Calculated properties

At the r2SCAN+rVV10 with HSE06 band edges level, a missing sulfur atom (v_S) in trigonal ordered W₀.₅Mo₀.₅S₂ in No. 164 (site 2d at 1/3 2/3 0.44) shows a ZPL position for hole capture by a center of charge -1 of 0.91 eV, a lattice relaxation energy for hole capture by the -1 charge state of 0.06 eV, a PL peak position for radiative hole capture by the -1 charge state of 0.85 eV and an emission FWHM at 300 K for hole capture in charge state -1 of 0.13 eV.

At the r2SCAN+rVV10 level, a neutral boron interstitial defect (Bᵢ) in monoclinic NiAgCu₆ in No. 6 (32-atom cell) shows a density of electronic states g(E) within roughly 0.4 eV on either side of the Fermi level of 0.359 states/eV per atom.

According to HSE, cubic K₂USbO₆ in No. 225 has a computed minimum direct band gap of 3.57 eV.

At the HSE06 with spin–orbit coupling level, p-type carriers in cubic Hg₃Te₂Br₂ in No. 199 shows a (S²σ/τ)_max at T = 300 K of 29 ×10¹⁰ W/(m K² s), a (S²σ/τ)_max at T = 600 K of 44 ×10¹⁰ W/(m K² s) and a (S²σ/τ)_max at T = 900 K of 49 ×10¹⁰ W/(m K² s).

At the r²SCAN level, monoclinic La₃BiO₆ in No. 11 (remark: with spin-orbit coupling) shows a formation energy with respect to competing phases of 47 meV/atom.

At the HSE level, hexagonal Ba₃(BO₃)P in No. 194 shows a computed minimum direct band gap of 2.52 eV.

According to r2SCAN+rVV10, triclinic Na₂HgIn₂I₆ in No. 2 has an abs(CQ) for In of 307 MHz and a highest zero-field quadrupole resonance frequency of the In nuclei of 51.0 MHz.

According to r2SCAN+U, monoclinic SrNiP₂O₇ in No. 14 has an abs(CQ) for Ni of 28.6 MHz and a highest zero-field quadrupole resonance frequency of the Ni nuclei of 14.9 MHz.

At the r2SCAN+rVV10 and r2SCAN level, monoclinic Bi₂InS₄Cl in No. 12 shows a conduction-band Fröhlich electron–phonon coupling constant of 1.01, a polaron binding energy for electrons of 28 meV, a polaron-renormalized electron effective mass of 0.33 m_0 and a mean longitudinal optical phonon energy of 28 meV.

At the r²SCAN level, the (010) face of orthorhombic Ba₃Sc(CO₃)F₇ in No. 63 (terminated by half a plane of F over C) shows a specific surface energy of 0.78 J m-2.

At the r2SCAN+rVV10 level, monoclinic titanium monoselenide in No. 11 shows an ε′(633 nm) of -0.10 and an absorptive part ε2 of the complex permittivity for 633 nm light of 14.

According to r²SCAN, an isolated Co impurity in G-phase MnAl₁₂ (remark: it replaces Mn; with a chemical potential of -0.93 eV for the replaced atom) has a solution enthalpy referenced to the pure solute element of -0.85 eV.

At the r²SCAN level, hexagonal Co₂Al₅ in No. 194 (at 600 K) shows a median mean free path of heat-carrying phonons of 13 nm, a thermal-conductivity-weighted median phonon group velocity of 4.1 km/s and a thermal-conductivity-weighted median phonon lifetime of 3.4 ps.

According to GGA-PBEsol, tetragonal ordered ZrTiGe₀.₅Si₀.₅ in No. 99 (-1% biaxial strain in the (001) plane) has a density of electronic states g(E) within roughly 0.2 eV on either side of the Fermi level of 0.838 states/eV per atom, an E_strained − E_unstrained of 3.161 meV/atom and an average in-plane normal stress (+ tensile, − compressive) of -2.874 GPa.

At the r2SCAN+U level, tetragonal lithium manganese oxide in No. 76 shows an E_form of -2.07 eV atom⁻¹. Measurements on LiMn2O4 (Fd-3m) find a formation enthalpy of -1381 kJ/mol (298 K).

At the r2SCAN+rVV10 with HSE06 band edges level, nickel at the magnesium position (Ni_Mg) in monoclinic MgBe₂Te₃ in No. 9 shows a ZPL position for hole capture by a center of charge -1 of 1.47 eV, a lattice relaxation energy for hole capture by the -1 charge state of 0.14 eV, a PL peak position for radiative hole capture by the -1 charge state of 1.33 eV and an emission FWHM at 300 K for hole capture in charge state -1 of 0.20 eV.

According to r2SCAN+rVV10, BeIBr in Ima2 has a me* (DOS) of 1.5 m_0, an effective conduction band density of states (300 K) of 4.4e+19 cm⁻³, an energy difference between the first and second conduction bands of 0.10 eV, a hole effective mass of 2.8 m_0, a density-of-states mass md* for holes of 3.0 m_0 and an effective DOS Nv (T = 300 K) of 1.3e+20 cm⁻³.

According to r²SCAN, rhombohedral Pt₃AuSb₈ in No. 148 has a K0 of 106 GPa.

According to r2SCAN+U, rhombohedral NaAgMn₂Cl₆ in No. 146 has an ab-plane hole mass of 5.7 m_0 and a c-axis hole effective mass of 6.3 m_0.

According to r2SCAN+rVV10, P6₃/mmc Cd(0001) deposited on I4̄2d AgAlS₂(110) has a shortest interfacial contact distance of 2.63 angstrom and an interface dipole of -1.17 eV.

At the r²SCAN level, PdBe8Sn3Si4As16 in I-4 shows a mean atomic volume of 20.2 Å³/atom.

At the r2SCAN+rVV10 level, CaSn2I6 in R-3m shows a me* (DOS) of 0.54 m_0, an effective conduction band density of states (300 K) of 9.8e+18 cm⁻³, an energy difference between the first and second conduction bands of 0.10 eV, a hole effective mass of 3.5 m_0, a density-of-states mass md* for holes of 4.6 m_0 and an effective DOS Nv (T = 300 K) of 2.4e+20 cm⁻³.

According to HSE, a chemically disordered alloy of CdSi₀.₇₆₇Sn₀.₂₃₃P₂ in No. 122 has a computed Eg (with SOC) of 1.97 eV.

At the r2SCAN with spin–orbit coupling level, conduction electrons in monoclinic Bi₃AsS₃ in No. 11 (remark: The undoped crystal's own electrons and holes change the coefficient by 10 μV/K or more up to 10¹⁹ per cm³ at 300 K, up to 10¹⁹ at 600 K and up to 10²⁰ at 900 K, and the second set's often at heavier doping and lower temperature too. Those values, of which some even have their sign reversed, hang on the gap, and on giving electrons and holes the same relaxation time. r2SCAN usually makes a gap too narrow. HSE06 gives these bands a gap of 0.05 eV) shows a maximum power factor divided by relaxation time at 300 K with a Seebeck coefficient magnitude of at least 100 μV/K of 2.9 ×10¹⁰ W/(m K² s) and a maximum power factor divided by relaxation time at 600 K with a Seebeck coefficient magnitude of at least 100 μV/K of 26 ×10¹⁰ W/(m K² s).